formula & space group & case & functional & remark & calculated band-gap energy [eV] & observed \\
\hline
C20H17NO & P-1 & - & HSE06 & - & 4.04 & - \\
Ag3PS4 & Pmn21 & - & GW (G₀W₀@r²SCAN) & - & 2.33 & optical gap = 2.43 eV (at room temperature, by diffuse reflectance) \\
CoIrTiGe & I$\bar{4}$m2, #119 & uniaxial [001] strain of +2% & r²SCAN+rVV10 & - & 0.00 & - \\
ZnVCrO$_{4}$ & I4$_{1}$/a, #88 & disordered solid solution & HSE06 & - & 2.88 & - \\
CaGeSeO6 & P312 & (11-20) surface, 4.9 Å film & r²SCAN & - & 3.19 & - \\
NpRbCsS$_{3}$ & C2/c, #15 & - & HSE06 & - & 2.18 & - \\
Ga$_{5}$InCu$_{2}$As$_{4}$S$_{4}$ & P$\bar{4}$m2, #115 & - & r²SCAN & - & 0.40 & - \\
PdFeCo$_{2}$Se$_{6}$ & R3, #146 & - & HSE06 & - & 0.00 & - \\
GaRbBr$_{3}$ & C2/m, #12 & - & DD-r²SCANH & - & 5.72 & - \\
RuCoCr$_{2}$ & Pmmm, #47 & - & r²SCAN & - & 0.00 & - \\
Pd2Te3 & R-3m & - & HSE06 & - & 0.00 & - \\
Pd$_{5}$Cr & P$\bar{6}$2m, #189 & - & r²SCAN & - & 0.00 & - \\
Zn$_{3}$Hg$_{2}$S$_{2}$Te$_{3}$ & R3m, #160 & [1$\bar{1}$00], [11$\bar{2}$0] shear strain component = +1.5% & HSE06 & - & 0.18 & - \\
Mn$_{4}$Fe & I4/m, #87 & at 12 gigapascals & HSE06 & doubtful: the run may have ended in a false, metastable or unconverged electronic or spin state & 0.00 & - \\
Ta2Cu & Fmmm & - & HSE06 & - & 0.00 & - \\
Ga$_{5}$Nd$_{3}$SiO$_{14}$ & P3, #143 & - & DD-RSH-CAM & 4f levels left out & 6.97 & - \\
Mo$_{2}$ZrHfSi$_{2}$ & Pmn2$_{1}$, #31 & - & r²SCAN+SOC & - & 0.00 & - \\
PdMn$_{2}$Te$_{6}$ & P$\bar{3}$1m, #162 & - & r²SCAN+rVV10 & - & 0.00 & - \\
Ti$_{5}$LaSr$_{4}$O$_{15}$ & C2/m, #12 & - & r²SCAN+U & - & 0.00 & - \\
AlGdH$_{6}$ & R$\bar{3}$m, #166 & - & sX-LDA & - & 2.36 & - \\
BaCaBeSb2 & Cmc21 & at 1 GPa & HSE06 & - & 0.58 & - \\
Zr$_{6}$Ag$_{7}$F$_{31}$ & R$\bar{3}$, #148 & uniaxial [11$\bar{2}$0] strain of -1% & DD-r²SCANH & - & 6.73 & - \\
chromium antimony triselenide (CrSbSe$_{3}$) & Pnma, #62 & - & HSE06 & - & 1.24 & band gap = 0.7 eV (polycrystal, resistivity against temperature) \\
gahnite (zinc aluminate) & - & [111] axis strained by -2.25%, remaining dimensions unchanged & mBEEF & - & 4.94 & - \\